Simulation summary

Within DFT (r2SCAN), the (1 3 1) surface of MnVB<sub>3</sub> (Cmcm) is found to have a vacuum work function of 4.7 eV. Within DFT (r2SCAN), LuB<sub>3</sub>H<sub>12</sub> (Fm-3c) is found to have a mass per unit volume of 2.34 g/cc, an energy relative to the most stable decomposition products of -84 meV per atom and a cohesion energy of 3.50 eV atom⁻¹. Within r²SCAN+rVV10, Hf3SnSe7Te (P3m1) is found to have a volume of 26 Å³/atom. ZrHf<sub>2</sub>Sc<sub>3</sub>N<sub>6</sub> (C2/m) was studied in DFT (r2SCAN), where its reflectivity for light of wavelength 450 nm equals 5 %, its reflectivity for light of wavelength 550 nm equals 74 %, its reflectivity for light of wavelength 633 nm equals 87 % and its reflectivity for light of wavelength 650 nm equals 88 %. Au<sub>4</sub>KCs<sub>3</sub> (Pm-3m) was studied in DFT (LDA), where its volume equals 39 Å³/atom. Within SevenNet-l3i5 (machine-learned potential), BaGeF (R-3m) is found to have a lowest optical phonon frequency at Γ (imaginary shown as negative) of 50.84 cm-1. The (1 0 0) surface of AlAg<sub>7</sub> (I4/mmm) (d<sub>slab</sub> = 10.1 Å) was studied in HSEsol, where its calculated E<sub>g</sub> equals 0.0 eV. Within DFT-PBEsol, K<sub>2</sub>FrF<sub>3</sub> (P-3m1) is found to have a bulk elastic modulus of 29 GPa. Within PET-OMat-S (machine-learned potential), Pt<sub>Co</sub> (12-fold site) in Al<sub>5</sub>Co<sub>2</sub> (P6<sub>3</sub>/mmc) (1-in-8 replacement) is found to have an energy of substitution of -0.9 eV. BaSr3F8 (Pm-3m) was studied in DFT (r2SCAN), where its ν of the strongest IR band equals 208 cm-1, its integrated molar absorption coefficient of the strongest IR band equals 2438 km/mol, its IR intensity summed over all modes equals 2561 km/mol and its maximum polar-mode LO frequency ω<sub>LO</sub> equals 375 cm-1. ScRu5Ga4 (P4/mmm) was studied in DFT (r2SCAN), where its logarithmic volume derivative of the magnetic moment equals 24.1 and its K equals 202 GPa. Within DFT (r2SCAN), Ga<sub>14</sub>Zn<sub>3</sub>Ta<sub>2</sub>Ge (R-3m) is found to have an E<sub>f</sub> of 0.1 eV atom⁻¹. Within SevenNet-l3i5 (machine-learned potential), In<sub>2</sub>AuCuPt<sub>4</sub> (P4/nmm) ((2,2) superlattice) is found to have a volume of 17 Å³/atom. Within DFT (r2SCAN), Pd5Zn2In (Pbam) is found to have a magnitude of C<sub>Q</sub>(In) of 150 MHz and an In NQR frequency ν<sub>NQR</sub> (highest line) of 24.2 MHz. AgCs<sub>3</sub>Se<sub>2</sub> (R-3c) was studied in a model fitted to full electron-phonon transport (PBEsol, on bands fitted to HSE06's), where its maximum n-type power factor (direction-averaged, from a model fitted to full matrix elements) equals 2.8 μW/(cm K²). Within SCAN, β-gallium(III) oxide is found to have a volume of 11 Å³/atom. Experiment gives it a volume of 10.44 Å³/atom (273 K, diffraction). Cu<sub>2</sub>GeSb<sub>2</sub>S<sub>6</sub> (Cmc2<sub>1</sub>) (spin polarization neglected) was studied in optB86b-vdW, where its mass per unit volume equals 4.08 g/cc. Within r²SCAN shifted to the HSE06 gap, In2MoO6 (P42/mnm) is found to have a long-wavelength index of refraction of 2.34, a high-frequency dielectric constant of 5.47, a refractive index at 589 nm of 2.48, a static electronic birefringence of 0.109, a birefringence value (Δn) at λ = 589 nm of 0.104 and a direct absorption onset at α = 1 μm⁻¹ of 3.01 eV. Sr2SiGeO6 (P21) (on the lattice of Ba2SiGeO6) was studied in DFT-PBEsol, where its lowest optical phonon frequency at Γ (imaginary shown as negative) equals 42.68 cm-1, its ε<sub>∞</sub> (isotropic average) equals 2.938 and its direction-averaged n(0) equals 1.714. VNi9Ga2 (P4/mmm) was studied in DFT (r2SCAN), where its shortest Ni–Ni bond length equals 2.46 Å, its nearest-neighbour bond length d(V–Ni) equals 2.46 Å and its nearest-neighbour bond length d(Ni–Ga) equals 2.48 Å. Ag2SnTe2S (Cmc21) was studied in r²SCAN+SOC (remark: The undoped crystal's own electrons and holes change the coefficient by 10 μV/K or more up to 10¹⁹ per cm³ at 300 K, up to 10²⁰ at 600 K and up to 10²⁰ at 900 K, and the second set's often at heavier doping and lower temperature too. Those values, of which some even have their sign reversed, hang on the gap, and on giving electrons and holes the same relaxation time. r2SCAN usually makes a gap too narrow. HSE06 gives these bands a gap of 0.52 eV), where its undoped a-axis Seebeck coefficient at 300 K equals -170 μV/K, its undoped a-axis Seebeck coefficient at 600 K equals -111 μV/K, its undoped a-axis Seebeck coefficient at 900 K equals -92 μV/K, its S<sub>b</sub> (undoped, 300 K) equals -202 μV/K, its S<sub>b</sub> (undoped, 600 K) equals -108 μV/K and its S<sub>b</sub> (undoped, 900 K) equals -83 μV/K. Within DFT (r2SCAN), RbCoH4 (C2/m) is found to have a nearest-neighbour bond length d(Co–H) of 1.47 Å and a nearest-neighbour bond length d(Rb–H) of 2.70 Å. Ni substituting for Fe (site 5 of 5) in Mn2Fe5Co (R3m) (5% Ni) was studied in DFT (r2SCAN), where its near-E<sub>F</sub> spin polarization equals -55.82 % and its largest atomic spin magnetic moment equals 3.527 Bohr magnetons. Within DFT (r2SCAN), Ni<sub>5</sub>CaSb<sub>3</sub> (Cmcm) is found to have an intraband plasma frequency of 2.77 eV, a root mean square (RMS) electron velocity on the Fermi surface of 3.13 ×10⁵ m/s, a product of resistivity and mean free path of 21.4 ×10⁻¹⁶ Ω m², a minimum plasma energy ħω_p of 2.37 eV, an ω<sub>p</sub>,max of 3.11 eV and a ρ<sub>0λ</sub> along the best axis of 17.7 ×10⁻¹⁶ Ω m².